[DFT (r2SCAN)] CaY2Cu2Al7 (R-3m): cell volume per atom = 18.6 Å³ per atom
[DFT (r2SCAN)] Sc5GeS5 (C2/m): cell volume per atom = 19.9 Å³ per atom
[DFT (r2SCAN)] Ga7N5P2 (I-4m2), -1% [001] uniaxial strain: cell volume per atom = 13.6 Å³ per atom
[DFT (r2SCAN)] K2ScSi4O10F (I4/m): cell volume per atom = 14.3 Å³ per atom; vs experiment: volume = 14.24 Å³/atom (diffraction)
[r²SCAN+D3(BJ)] RbNa2SbO4 (I-42m), +2% biaxial strain in the (001) plane: cell volume per atom = 16.9 Å³ per atom
[rev-vdW-DF2] CTe2 (P42/mnm), at 2 GPa: cell volume per atom = 29.5 Å³ per atom
[r²SCAN+rVV10] LaRuSn (P4/nmm): cell volume per atom = 24.9 Å³ per atom
[r²SCAN+rVV10] PtNi (R-3m): cell volume per atom = 13.2 Å³ per atom
[r²SCAN+rVV10] RbAg2InBr6 (R3): cell volume per atom = 30.2 Å³ per atom
[r²SCAN+rVV10] Zr3I2Br4 (P3m1): cell volume per atom = 27.5 Å³ per atom
[DFT (PBEsol)] Zr3Sc3Ru2Pd4 (I4/mmm), -1.6% isotropic strain within the (110) plane: cell volume per atom = 17.0 Å³ per atom
[DFT (r2SCAN)] ordered ZnGe0.5Si0.5P2 (I-4): cell volume per atom = 19.4 Å³ per atom
[r²SCAN+rVV10] rhombohedral CsGeI3: cell volume per atom = 42.0 Å³ per atom; vs experiment: volume = 42.79 Å³/atom (293 K, diffraction)
[DFT (r2SCAN)] RbAg2F7 (C2/c): cell volume per atom = 16.5 Å³ per atom
[bond-order (force field)] ZnCd3Te4 (Amm2): cell volume per atom = 34.5 Å³ per atom
[DFT (r2SCAN)] CaPbMgO4 (Imma): cell volume per atom = 13.9 Å³ per atom